DFT results

| formula | space group | system | theory | remark | result | lab value |
|---|---|---|---|---|---|---|
| HfMgAs2 | R-3m, No. 166 | - | r²SCAN | - | single-crystal elastic constant C11 162 GPa; single-crystal elastic constant C12 44.0 GPa; single-crystal elastic constant C13 54.6 GPa; single-crystal elastic constant C33 139 GPa; single-crystal elastic constant C44 46.6 GPa; single-crystal elastic constant C14 8.6 GPa | - |
| ZnAgPO4 | P2_1/c, No. 14 | O self-interstitial | r2SCAN with HSE06 band edges | - | E_ZPL (hole capture, initial charge -1) 1.82 eV; lattice relaxation energy for hole capture by the -1 charge state 0.84 eV; mean phonon energy of the q → q + 1 hole-capture transition with q = -1 26 meV; S (Huang–Rhys, lower bound) for h⁺ capture at q = -1 31.9; classical energy barrier for hole capture by multiphonon emission at charge -1 0.29 eV; free-to-bound emission peak (radiative hole capture, initial q = -1) 0.98 eV | - |
| InSrGeH | P3m1, No. 156 | - | MACE-MPA-0 (machine-learned potential) | - | frequency of the lowest Γ-point optical mode (negative values denote imaginary frequencies) 98.36 cm^-1 | - |
| BaScCuSe3 | Cmcm | - | vdW-DF2 | - | hole eff. mass (directional harmonic avg.) 0.438 m_0 | - |
| AgNb5 | Cmmm, No. 65 | - | GGA-PBEsol | - | bulk elastic modulus 178 GPa | - |
| FeV2Ti8 | C2/m, No. 12 | - | r²SCAN | - | single-crystal elastic constant C11 181 GPa; single-crystal elastic constant C12 80.1 GPa; single-crystal elastic constant C13 56.7 GPa; single-crystal elastic constant C22 157 GPa; single-crystal elastic constant C23 82.1 GPa; single-crystal elastic constant C33 174 GPa | - |
| VBa2O3F | Pmmn, No. 59 | - | r2SCAN+U shifted to the HSE06 gap | - | refractive index in the long-wavelength limit 1.93; high-frequency dielectric constant ε∞ 3.72; index of refraction at 589 nm 1.97; double refraction at long wavelengths 0.049; optical birefringence at 589 nm 0.050; Abbe value 29 | - |
| ordered Sn0.5Ge0.5N | R-3m, No. 166 | - | PET-OMat-S (machine-learned potential) | - | formation energy 0.4 eV per atom | - |
| AgBS2 | I-42d, No. 122 | - | r²SCAN | signs depend on the cell's orientation | linear EO (Pockels) coefficient r41 -2.21 pm/V; linear EO (Pockels) coefficient r63 -1.53 pm/V | - |
| NaMn2CrF8 | Cmmm | - | r2SCAN+U | - | energy above hull (E_hull) 15 meV per atom; mass density 3.66 g cm⁻³ | - |
| ordered ScPtIn0.5Al1.5 | Cm, No. 8 | - | r²SCAN | - | average partial charge on scandium by Bader partitioning 1.59 e; average partial charge on platinum by Bader partitioning -3.43 e; average partial charge on indium by Bader partitioning -0.27 e; average partial charge on aluminum by Bader partitioning 1.32 e | - |
| MnW4Ta5 | P4/mmm, No. 123 | - | r²SCAN | - | Vzz(Mn) -2.98 ×10²¹ V/m²; EFG asymmetry parameter η at the Mn site 0.00; modulus of the manganese nuclear quadrupole coupling e²Qq/h 23.8 MHz; highest Mn NQR frequency 7.13 MHz | - |
| Y2CSe | R-3m, No. 166 | at 600 K | r²SCAN | - | phonon thermal conductivity in the a direction inside one 100 nm grain 3.7 W/m·K; lattice thermal conductivity along the b axis within a single 100 nm grain 3.7 W/m·K; c-axis lattice thermal conductivity of a single 100 nm grain 3.5 W/m·K | - |
| PtNi2Ag3O6 | C2/m, No. 12 | - | HSE | - | calculated energy gap for one spin direction 3.00 eV | - |
| KCuUS3 | Cmcm | - | r²SCAN | - | net spin moment 0.3 μB per atom | - |
| tetragonal ScPO4(110)/cubic CaSe(100) interface | - | - | r2SCAN+rVV10 | - | work of separation 0.55 J/m²; shortest interatomic distance across the interface 2.29 Å; interface dipole potential 0.52 eV | - |
| Al8CoFe2 | C2/m, No. 12 | - | r²SCAN | - | Fe 3d partial density of states at the Fermi level per eV per Fe atom 0.68; Co 3d partial density of states at the Fermi level per eV per Co atom 0.55; Al 3p partial density of states at the Fermi level per eV per Al atom 0.16 | - |
| AsSe2 | C2 | As vacancy, site 4c at 0.18 0.91 0.06 | r2SCAN+rVV10 with HSE06 band edges | From another starting structure this defect rearranged the whole cell, so a lower form exists, its energies are upper limits, and its levels may be wrong | E_ZPL (hole capture, initial charge 0) 1.04 eV; lattice relaxation energy for hole capture by the 0 charge state 0.72 eV; mean phonon energy of the q → q + 1 hole-capture transition with q = 0 11 meV; S (Huang–Rhys, lower bound) for h⁺ capture at q = 0 67.9; classical energy barrier for hole capture by multiphonon emission at charge 0 0.04 eV | - |
| ZnSiSbAs | I212121 | - | MGGAC | - | hole eff. mass (directional harmonic avg.) 0.237 m_0 | - |
| gamma-AlLiO2 | - | - | r²SCAN | - | Vzz(Li) -0.136 ×10²¹ V/m²; EFG asymmetry parameter η at the Li site 0.56; modulus of the lithium nuclear quadrupole coupling e²Qq/h 0.132 MHz; highest Li NQR frequency 0.069 MHz; Vzz(Al) 0.87 ×10²¹ V/m²; EFG asymmetry parameter η at the Al site 0.69 | field gradient asymmetry = 0.69 (for Li, by nuclear magnetic resonance, on a single crystal), quadrupole coupling = 0.115 MHz (for Li, for ⁷Li, by nuclear magnetic resonance, on a single crystal), field gradient asymmetry = 0.656 (for Al, by nuclear magnetic resonance, on a single crystal) |
| Ti2NiMgO6 | R3, No. 146 | - | r2SCAN+U | - | mean atomic volume 10 Å³/atom | - |
| breathing pyrochlore Cr4InCuSe8 | - | - | r2SCAN+U | without LO-TO splitting | highest Γ-point phonon frequency 292 cm^-1 | - |
| Ru2AgSrO8 | C2/m, No. 12 | - | r²SCAN | has imaginary modes | most negative vibrational frequency of the lattice -71 cm^-1 | - |
| TiWGe2 | P-6m2, No. 187 | - | RPA@r2SCAN | - | formation energy -0.1 eV per atom | - |